Simulation summary

formula  symmetry  system  observed  method  remark  top optical phonon [cm⁻¹]
GeCO2Cl  C2/m  -  -  r²SCAN  without LO-TO splitting  1695
W3KCl9  P-31m, no. 162  -  -  r2SCAN+U  without LO-TO splitting  338
Zn2Hg3S4Te  R3m, no. 160  in the unit cell of Cd3Zn2S4Te  -  GGA-PBEsol  without LO-TO splitting  330
luberoite (Pt5Se4)  -  -  -  r²SCAN  without LO-TO splitting  245
Pd2Au  Immm, no. 71  -  -  r²SCAN  without LO-TO splitting  171
NiSn2  Fm-3m  -  -  DFT-LDA  without LO-TO splitting  170
AlP3  R-3m, no. 166  -  -  GFN1-xTB (tight binding)  without LO-TO splitting  351
NaH2PO4·2H2O  P212121  -  -  r²SCAN  without LO-TO splitting  3720
CuAu2Mg3  Cmmm, no. 65  in the unit cell of Mg3Ir2Cu  -  GGA-PBEsol  without LO-TO splitting  349
Sc6WO12  R-3  -  -  r²SCAN  without LO-TO splitting  840
KSeCN  P2_1/c, no. 14  -  highest zone-centre phonon = 2074 cm⁻¹ (powder, Raman)  r2SCAN+rVV10  without LO-TO splitting  2106
RbTlSe  F-43m, no. 216  -  -  BEEF-vdW  without LO-TO splitting  93
K2CrH2F8  P21/c  -  -  r2SCAN+U  without LO-TO splitting  3072
Ir2CaP2  P3_221, no. 154  -  -  r²SCAN  without LO-TO splitting  529
Nb4Si3GeS4  I-42m, no. 121  -  -  rVV10  without LO-TO splitting  440
Pt2FeMn  I-4m2, no. 119  -  -  r²SCAN  without LO-TO splitting  225
AlGa2As3  P3m1, no. 156  (0001) plane strained biaxially by +1.2%  -  r²SCAN  without LO-TO splitting  378
PtTi3  Pm-3n, no. 223  (111) plane strained biaxially by -2%  -  r²SCAN  without LO-TO splitting  318
Fe11O12  P-1  -  -  r2SCAN+U  without LO-TO splitting  542
cubic BAs  F-43m, no. 216  under uniaxial strain of +3% in the [001] direction  unstrained BAs (zinc blende, F-43m): highest zone-centre phonon = 697.7 cm⁻¹ (single crystal, Raman spectroscopy)  GFN1-xTB (tight binding)  without LO-TO splitting  687
MnCr2Zr  F-43m, no. 216  in the unit cell of TiCr2Mn  -  r²SCAN  doubtful; without LO-TO splitting  310
InHfSeS  R3m, no. 160  -  -  MACE-MPA-0 (machine-learned potential)  without LO-TO splitting  275
NiO  Fm-3m  -  highest zone-centre phonon = 399 cm⁻¹ (at room temperature, by infrared reflectivity, on a single crystal)  HSE06+D3  D3 may have made this false; without LO-TO splitting  396
CdGeP2 chalcopyrite  -  (001) plane strained biaxially by +1%  -  GGA-PBEsol  without LO-TO splitting  374
GaInAg2S4  I-4, no. 82  -  -  r²SCAN  without LO-TO splitting  343
AlBAs2  P-4m2, no. 115  (001) plane strained biaxially by +0.75%  -  r²SCAN  without LO-TO splitting  623
TaMg2N3  C2/m, no. 12  -  -  r²SCAN  without LO-TO splitting  730
MgSiO3 orthopyroxene  -  [010]–[001] shear strain: +1.5%  unstrained MgSiO3 (Pbca): highest zone-centre phonon = 1152 cm⁻¹ (60 K, polarised infrared reflectance)  GGA-PBEsol  without LO-TO splitting  1122
Hf2CSe  R-3m, no. 166  -  -  PET-MAD-S 1.6 (machine-learned potential)  without LO-TO splitting  578
Cu2O5As  Pnnm, no. 58  -  -  r²SCAN  has imaginary modes; without LO-TO splitting  839
Ru2TiY  P4/mmm, no. 123  -  -  GGA-PBEsol  without LO-TO splitting  303
Ag2Pb2SeTeF2  P4mm, no. 99  -  -  HSE  without LO-TO splitting  239